1. Y2ScAlO6 in R-3, -1.6% uniaxial strain along [0001]: PBE0 calculated electronic band gap 6.78 eV
2. Na2Cu2TeO6 in C2/m: HSE06 calculated electronic band gap 3.93 eV
3. Sc₂CoAgSn₂ in P3m1, no. 156: r2SCAN calculated electronic band gap 0.00 eV
4. Yb2Ti2O5Se2 in C2/m: HSE06 calculated electronic band gap 0.87 eV
5. BaSr₂O₃ in P3̄m1, no. 164: r²SCANh calculated electronic band gap 3.95 eV
6. Na4Ca2TiP4 in Cc: HSE06 calculated electronic band gap 2.02 eV
7. ZrCu4Ge2 in P42/mnm: HSE06 calculated electronic band gap 0.00 eV
8. Cu₂Au₂TiS₄ in P4₂/mcm, no. 132: an optimally tuned hybrid with spin-orbit coupling calculated electronic band gap 2.43 eV
9. KNa₃Li(CN₂)₂(N₃) in C2/m, no. 12: r2SCAN calculated electronic band gap 3.28 eV
10. TaNb₅P₆ in Amm2, no. 38, biaxially strained by -1% in the (100) plane: PBEsol calculated electronic band gap 0.00 eV
11. Ca2PbSnTe4 in P4/mmm: HSE06 calculated electronic band gap 0.75 eV
12. Sc₂VAsO₈ in Amm2, no. 38, biaxially strained by +1.5% in the (001) plane: evGW0@r²SCAN calculated electronic band gap 6.31 eV
13. RaCrS2 in P4/nmm: HSE06 calculated electronic band gap 1.16 eV
14. Li₃DySe₃ in R3̄, no. 148: HSE06 (remark: 4f levels left out) calculated electronic band gap 3.40 eV
15. cesium hexafluoroaurate(V) (CsAuF₆) in R3̄, no. 148: HSE06 calculated electronic band gap 4.77 eV
16. MgCuAg₁₄ in Amm2, no. 38: r2SCAN calculated electronic band gap 0.00 eV
17. V₃MoSi₂ in Fmm2, no. 42: vdW-DF3-opt2 calculated electronic band gap 0.00 eV
18. Ni₄Ge₃Te in Pmm2, no. 25: HSE06 calculated electronic band gap 0.00 eV
19. Ca₂AsS in R3̄m, no. 166: r2SCAN calculated electronic band gap 0.00 eV
20. BaLa₂O₄ in Fd3̄m, no. 227: HSE06 calculated electronic band gap 4.86 eV
21. La₃InTe₆ in Cmc2₁, no. 36: DD-RSH-CAM with spin-orbit coupling calculated electronic band gap 1.49 eV
22. Ir3Co4 in Immm: LDA (VWN) calculated electronic band gap 0.00 eV
23. BaZnMoF₇ in P2₁/c, no. 14: HSE06 calculated electronic band gap 4.47 eV
24. ZrRhSb in F4̄3m, no. 216, biaxially strained by +1.5% in the (110) plane: HSE06 calculated electronic band gap 1.37 eV
25. FrGdTe₂ in R3̄m, no. 166: HSE06 calculated electronic band gap 1.92 eV
26. NaCuP₂O₇ in Cc, no. 9: r2SCAN calculated electronic band gap 1.06 eV
27. SrLa₂S₂H₄ in I4/mmm, no. 139: M06-2X calculated electronic band gap 4.11 eV
28. vanadium(V) fluoride (VF₅) in P4̄, no. 81: HSE06 calculated electronic band gap 4.88 eV
29. C₂₄H₂₄I₂S₂Si₂ in P1̄, no. 2: HSE06 calculated electronic band gap 1.75 eV
30. MgTe in F-43m: HSE06 calculated electronic band gap 3.26 eV [experiment: band gap = 3.4 eV (zincblende, direct, low temperature)]
31. Cd5Se4Te in R3m, -0.5% biaxial strain in the (11-20) plane: HSE06 calculated electronic band gap 0.90 eV [experiment: CdSe0.8Te0.2 (alloy, P63mc): band gap = 1.56 eV (film, optical absorption)]
32. ScIr₂Co in P4/mmm, no. 123: PBEsol+DMFT calculated electronic band gap 0.00 eV